crystal, space group, measured, theory, formation energy [eV/atom]
Cr7C3, Pnma, "formation enthalpy -149.2 kJ/mol (298 K, adiabatic oxygen combustion calorimetry)", optB88-vdW, -0.1
C9H14O2, "P21, #4", -, r²SCAN+rVV10, -0.3